First-principles data

[r2SCAN meta-GGA] orthorhombic WOs intermetallic (space group Pmma), ISPIN = 1: ΔHf = 0.12 eV/atom
[r2SCAN meta-GGA] tetragonal lanthanum platinum silicide LaPtSi (space group I4_1md): ΔHf = -1.25 eV/atom
[r2SCAN meta-GGA] orthorhombic lithium rhenium nitride Li5ReN4 (space group Pmmn): ΔHf = -0.80 eV/atom
[r2SCAN+rVV10] NbBrCl3 (space group C2/m): ΔHf = -1.48 eV/atom
[r2SCAN meta-GGA] tetragonal CoRuAl2 intermetallic (space group P4/mmm), 1/1 superlattice: ΔHf = -0.62 eV/atom
[HSE06+D3] TaS2I2 (space group P-1): ΔHf = -0.70 eV/atom
[r2SCAN meta-GGA] orthorhombic lithium oxide Li2O2 (space group Pmmn): ΔHf = -1.51 eV/atom; vs measured: Li2O2 (P63/mmc): formation enthalpy -634.1 kJ/mol (298 K, Kubaschewski thermochemical tables)
[r2SCAN meta-GGA] trigonal KNa3(SO4)2 (space group P-3): ΔHf = -1.99 eV/atom
[r2SCANh] rhombohedral AlSi4C4N (space group R3m): ΔHf = -0.56 eV/atom
[r2SCAN+rVV10] rhombohedral Ba2NI (space group R-3m): ΔHf = -1.31 eV/atom
[DFT-LDA] tetragonal ordered Sc0.5Al0.5N (space group P4/mmm) (remark: doubtful: it includes the strain energy of another functional's geometry): ΔHf = -1.82 eV/atom
[r2SCAN+U+rVV10] tetragonal K2NiBrCl4 (space group P4/mmm): ΔHf = -1.36 eV/atom
[DFT (PBE)] trigonal SrTaSbO6 (space group P312): ΔHf = -2.40 eV/atom
[r2SCAN meta-GGA] orthorhombic rubidium copper thorium sulfide RbCuThS3 (space group Pnma): ΔHf = -1.64 eV/atom
[DFT (PBE)] monoclinic lithium gadolinium bromide Li3GdBr6 (space group C2/m): ΔHf = -1.68 eV/atom
[HSEsol] orthorhombic indium telluride In2Te3 (space group Imm2): ΔHf = -0.40 eV/atom; vs measured: In2Te3 (cubic, F-43m): formation enthalpy -191 kJ/mol, or -0.396 eV/atom
[r2SCAN meta-GGA] tetragonal YMo2Al4 intermetallic (space group I4/mmm): ΔHf = -0.42 eV/atom
[DFT (PBE)] zircon-type YPO4: ΔHf = -3.01 eV/atom
[r2SCAN meta-GGA] cubic PaGa3 intermetallic (space group Pm-3m): ΔHf = -0.38 eV/atom
[DFT (PBEsol)] tetragonal lithium strontium niobium oxide Li2SrNb2O7 (space group I4/mmm): ΔHf = -2.79 eV/atom
[DFT (PBEsol)] orthorhombic ordered ZnS0.75Se0.25 (space group Amm2) (remark: doubtful: it includes the strain energy of another functional's geometry): ΔHf = -0.74 eV/atom
[r2SCAN meta-GGA] tetragonal Y2MgNi2 intermetallic (space group P4/mbm): ΔHf = -0.32 eV/atom
[r2SCAN meta-GGA] trigonal chromium uranium oxide Cr2UO6 (space group P-31m): ΔHf = -2.81 eV/atom
[r2SCAN+rVV10] rhombohedral AgSbTe2 (space group R-3m): ΔHf = -0.10 eV/atom; vs measured: AgSbTe2 (Fm-3m): formation enthalpy -44.5 kJ/mol (298 K, EMF)